Computed values

Task: estimate the r²SCAN result for rhombohedral Ta$_{4}$Nb$_{3}$Ni$_{6}$ (R$\bar{3}$m, No. 166).
Answer: atomic volume 14 Å³ per atom

Task: estimate the r2SCAN+rVV10 result for rhombohedral Au$_{2}$Bi$_{2}$Sb (R$\bar{3}$m, No. 166).
Answer: atomic volume 26 Å³ per atom

Task: estimate the r²SCAN result for a disordered solid solution of Co$_{0.767}$Ni$_{0.233}$Al (Pm$\bar{3}$m, No. 221).
Answer: atomic volume 12 Å³ per atom

Q: What does r²SCAN give for Cs2Au2CdBi2 (Ibam)?
A: The atomic volume is 42 Å³ per atom.

Q: What does r²SCAN give for tetragonal SrMnCoAs$_{2}$ (I$\bar{4}$m2, No. 119)?
A: The atomic volume is 20 Å³ per atom.

Q: What does r²SCAN give for monoclinic Y$_{3}$Ir$_{2}$Ge$_{4}$ (C2/m, No. 12)?
A: The atomic volume is 20 Å³ per atom.

Task: estimate the r²SCAN result for orthorhombic BaLaON (Pmc2$_{1}$, No. 26).
Answer: atomic volume 24 Å³ per atom

Q: What does r²SCAN give for hexagonal Hf$_{2}$ZrB$_{6}$ (P6/mmm, No. 191)?
A: The atomic volume is 10 Å³ per atom.

Q: What does r2SCAN-L give for Cu7Sn (Fm-3m)?
A: The atomic volume is 13 Å³ per atom.

Task: estimate the r²SCAN result for monoclinic ordered BaMo$_{0.5}$W$_{2.5}$Se$_{3}$ (Pm, No. 6).
Answer: atomic volume 23 Å³ per atom

Task: estimate the PET-OMAD-S (machine-learned potential) result for monoclinic Nb$_{4}$W$_{3}$Mo$_{4}$ (C2/m, No. 12).
Answer: atomic volume 16 Å³ per atom

Task: estimate the PBEsol result for Cs2Ba2PAs (P4mm).
Answer: atomic volume 42 Å³ per atom

Task: estimate the r2SCAN+rVV10 result for rhombohedral Y$_{3}$ZrO$_{6}$ (R$\bar{3}$, No. 148).
Answer: atomic volume 14 Å³ per atom

Task: estimate the PBE0 result for K2PbI4 (C2/m).
Answer: atomic volume 45 Å³ per atom

Q: What does SevenNet-0 (machine-learned potential) give for monoclinic MnHgCl$_{2}$ (C2/m, No. 12) (+2.4% (010) biaxial strain) (remark: doubtful: it relaxed to a cell whose proportions differ from the given one's by over 8%)?
A: The atomic volume is 32 Å³ per atom.

Q: What does MACE-MPA-0 (machine-learned potential) give for cubic Sn$_{3}$CdS$_{4}$ (Pm$\bar{3}$m, No. 221) (-0.8% (001) biaxial strain)?
A: The atomic volume is 24 Å³ per atom.

Q: What does vdW-DF3-opt2 give for CI2Se4 (Pna21) (remark: doubtful: it relaxed to a cell whose proportions differ from the given one's by over 8%)?
A: The atomic volume is 29 Å³ per atom.

Task: estimate the r²SCAN result for CsF3 (I4/mcm).
Answer: atomic volume 21 Å³ per atom

Experiment gives ZrTe (P-6m2) a volume of 23.68 Å³/atom (diffraction).
Q: What does HSE06 give for tetragonal ZrTe (P4/nmm, No. 129)?
A: The atomic volume is 25 Å³ per atom.

Q: What does r²SCAN give for tetragonal Zr$_{5}$Pt$_{3}$ (P$\bar{4}$m2, No. 115)?
A: The atomic volume is 19 Å³ per atom.

Task: estimate the r²SCAN result for monoclinic PbGe$_{3}$S$_{4}$ (Pm, No. 6).
Answer: atomic volume 23 Å³ per atom

Q: What does r²SCAN give for orthorhombic HfZnAl$_{4}$ (Cmmm, No. 65)?
A: The atomic volume is 16 Å³ per atom.

Task: estimate the PET-OMat-S (machine-learned potential) result for GdCoPbSi2 (Ama2).
Answer: atomic volume 19 Å³ per atom

Q: What does r²SCAN give for TiTa2S4 (C2/m)?
A: The atomic volume is 17 Å³ per atom.

Experiment gives LaNbO4 (C2/c) a volume of 13.85 Å³/atom (diffraction).
Task: estimate the r²SCAN result for fergusonite LaNbO4 (C2/c).
Answer: atomic volume 14 Å³ per atom

Task: estimate the r²SCAN result for tetragonal TiMoGa$_{6}$ (P4/mmm, No. 123).
Answer: atomic volume 15 Å³ per atom

Q: What does r2SCAN+rVV10 give for rhombohedral Li$_{4}$Hf$_{3}$S$_{8}$ (R$\bar{3}$m, No. 166)?
A: The atomic volume is 18 Å³ per atom.

Q: What does r2SCAN+rVV10 give for monoclinic K$_{3}$La$_{2}$ThS$_{6}$ (C2/m, No. 12)?
A: The atomic volume is 28 Å³ per atom.

Q: What does PBEsol give for orthorhombic ordered Cd$_{0.25}$Zn$_{0.75}$Te (Pmm2, No. 25)?
A: The atomic volume is 29 Å³ per atom.

As measured, PrB6 (Pm-3m) has a volume of 10.00 Å³/atom (diffraction).
Q: What does BEEF-vdW give for cubic PrB$_{6}$ (Pm$\bar{3}$m, No. 221)?
A: The atomic volume is 10 Å³ per atom.

Q: What does r2SCAN+rVV10 give for triclinic C$_{14}$H$_{26}$Cl$_{8}$Cu$_{2}$N$_{4}$O$_{2}$ (P$\bar{1}$, No. 2)?
A: The atomic volume is 11 Å³ per atom.

Experiment gives LiCoPO4 (Pnma) a volume of 10.15 Å³/atom (298 K, diffraction).
Q: What does HSE06 give for olivine-type LiCoPO$_{4}$?
A: The atomic volume is 10 Å³ per atom.